Computed values

Crystal & Space group & System & Theory & Remark & Result & experimental value \\
\hline
YbNiIn$_{2}$ & Cmcm & uniaxially strained by -3% along [010] & MACE-MPA-0 (machine-learned potential) & - & mean atomic volume 21.2 Å^3/atom & unstrained YbNiIn2 (Cmcm): volume = 21.08 Å³/atom (diffraction) \\
GeSi$_{10}$C & P3m1 & biaxially strained by -3% in the (0001) plane & MACE-MPA-0 (machine-learned potential) & - & mean atomic volume 18.3 Å^3/atom & - \\
tetragonal tungsten disilicide & - & gap: HSE06, wavelength: 193, period: 100, width: 30, height: 150 & Meep, on r2SCAN & - & wire-grid polarizer extinction ratio at 193 nm 27.2 dB; WGP transmission T (λ = 193 nm) 44 % & - \\
4H-silicon carbide & - & Ga$_{Si}$–F$_{C}$ center & DFT (r2SCAN) & - & lowest obtained energy ΔE$_{min}$ at 3.61 Å defect spacing and charge +2, measured from the closest-pair configuration 1.12 eV & - \\
AlIn$_{4}$P$_{4}$Sb & P1 & - & DFT (r2SCAN) & - & directionally averaged hole effective mass (harmonic mean) 0.179 mₑ; ω$_{max}$(Γ) of the simulation cell 407.9 cm-1; ΔE$_{mix}$ vs. I$\bar{4}$ In$_{5}$P$_{4}$Sb and I$\bar{4}$ Al$_{5}$P$_{4}$Sb 2.261 meV atom⁻¹ & - \\
NbCoPd & Cmcm & - & DFT (r2SCAN) & - & magnitude of the Co quadrupole coupling constant 30.2 MHz; max. NQR freq. (Co) 6.23 MHz; principal EFG component V$_{zz}$ at the Pd site 5.40 ×10²¹ V/m²; electric field gradient asymmetry η at the palladium nucleus 0.70; magnitude of the Pd quadrupole coupling constant 86.1 MHz; max. NQR freq. (Pd) 24.0 MHz & - \\
Ta4FeC2 & Cmcm & - & DFT (r2SCAN) & - & minimum tantalum–carbon bond distance d$_{min}$ 2.17 Å; minimum tantalum–iron bond distance d$_{min}$ 2.49 Å & - \\
CaCo$_{2}$P$_{2}$ & I4/mmm & - & BEEF-vdW & - & mean atomic volume 14.2 Å^3/atom & - \\
Hf$_{2}$TaC$_{2}$ & R$\bar{3}$m & same cell size and shape as Hf$_{2}$ZrC$_{2}$ & optB88-vdW & - & average DOS within approximately ±0.2 eV of the Fermi level 0.704 states/eV per atom & - \\
gadolinium iron borate & R32 & - & r2SCAN+U & - & antiferromagnetic ordering temperature 38 K; mean-field ordering temperature 68 K; Curie–Weiss θ -62 K; bandwidth of spin-wave excitations 8.8 meV; maximum spin-wave velocity 0.88 km/s; lowest spin-wave speed c$_{min}$ 0.58 km/s & GdFe3(BO3)4 (P3121): Néel temperature = 37 K (for Fe, of the Fe moments, by specific heat and spectroscopy, on a single crystal) \\
cubic LiCl(100)/tetragonal CuBS$_{2}$(101) heterostructure & - & - & r2SCAN+rVV10 with HSE06 band edges & - & valence band offset (LiCl relative to CuBS$_{2}$) -3.71 eV; conduction band offset (LiCl relative to CuBS$_{2}$) 1.45 eV & - \\
Y2Ru4IrB4 & Fmmm & - & DFT (r2SCAN) & - & bare plasma frequency ω$_{pl}$ 3.19 eV; r.m.s. Fermi speed 3.14 ×10⁵ m/s; electrical resistivity times electron MFP 17.0 ×10⁻¹⁶ Ω m²; lowest plasma frequency ω$_{p}$ 2.57 eV; maximum plasma energy ħω_p 3.71 eV; ρλ product along the best axis 15.2 ×10⁻¹⁶ Ω m² & - \\
KPb$_{2}$Br$_{5}$ & I4/mcm & holes & HSE06 + spin-orbit coupling & - & S (900 K, doping 1e+18 cm⁻³) 788 uV/K; S (900 K, doping 1e+19 cm⁻³) 590 uV/K; S (900 K, doping 1e+20 cm⁻³) 391 uV/K; S (900 K, doping 1e+21 cm⁻³) 189 uV/K & - \\
Rb$_{3}$Sc$_{2}$F$_{9}$ & R$\bar{3}$c & - & r2SCAN shifted to the HSE06 gap & - & ordinary index n$_{o}$ at 589 nm (E ⊥ c) 1.48; real part of the refractive index for E ∥ c at 589 nm 1.46 & - \\
Zr(C$_{2}$O$_{4}$)(OH)$_{2}$ & C2/c & evaluated at temperature T = 300 K & DFT (r2SCAN) & - & median speed of the phonons responsible for heat conduction along the hardest heat-flow direction 1.8 km/s & - \\
Au(001) on top of Pt$_{2}$Si(101) (ThH2 structure) & - & - & r2SCAN+rVV10 & - & reversible work per unit area to separate the interface into two free surfaces 2.35 J/m^2; W$_{ad}$ (capped at 2γ_metal) 2.35 J/m^2; equilibrium interface separation d$_{eq}$ 1.99 Å & - \\
LaBiMgGeO6 & R3 & - & r2SCAN+U & - & magnetic moment per atom 0.00 Bohr magnetons per atom & - \\
ZnMnCr$_{2}$F$_{8}$ & C2/m & evaluated at temperature T = 300 K & r2SCAN+U & - & median heat-carrier MFP 9.6 nm; median phonon group velocity (heat-carrying modes) 2.6 km/s; median lifetime of the phonons responsible for heat conduction 3.4 ps & - \\
tin(II) telluride & Pnma & point defect Co$_{Sn}$ & hybrid DFT (HSE06) & - & acceptor ionization energy (0/1-) 0.42 eV; trap depth E$_{c}$ − E$_{t}$ (0/1-) 0.04 eV & - \\
LaPd$_{0.75}$V$_{0.25}$O$_{3}$ & P2$_{1}$/c & random alloy & r2SCAN+U & The cell didn't keep the structure that is given, since it was strained by 6%, so its values are those of a distorted form & mixing energy per atom (ΔE$_{mix}$) -18.6 meV atom⁻¹; regular-solution interaction parameter -0.496 eV per shared site; density 6.93 g cm⁻³; departure of the cell volume from Vegard's law (positive if larger) 5.3 % & - \\
Na$_{2}$USnTe$_{4}$ & P2/m & - & r2SCAN+rVV10 & - & magnetisation μ$_{0M}$ 0.091 T & - \\
Rb$_{2}$KAsF$_{6}$ & Fm$\bar{3}$m & - & DFT (r2SCAN) & - & electron DOS mass m$_{de}$ 11 mₑ; electron effective density of states (Nc) at 300 K 9.6e+20 cm⁻³; splitting between the lowest and second-lowest conduction bands 0.33 eV; hole mass 3.3 mₑ; hole DOS effective mass 7.1 mₑ; valence band effective density of states N$_{v}$ at 300 K 4.8e+20 cm⁻³ & - \\
P$_{2}$Te$_{2}$S & R$\bar{3}$m & - & HSE06+D3(BJ) & - & elastic modulus C$_{33}$ 65.11 GPa; elastic modulus C$_{44}$ 30.40 GPa; ν$_{H}$ 0.194; polycrystalline longitudinal sound velocity 4.436 km/s; v$_{t}$ (polycrystal) 2.732 km/s; Debye temperature (elastic) 323.6 K & - \\
GdZnGa & P6$_{3}$/mmc & (10$\bar{1}$0)-oriented surface, outermost layer half a plane of Gd, subsurface ZnGa & DFT (r2SCAN) & - & outward shift δz of outer Gd atoms with respect to mid-slab -0.21 Å & - \\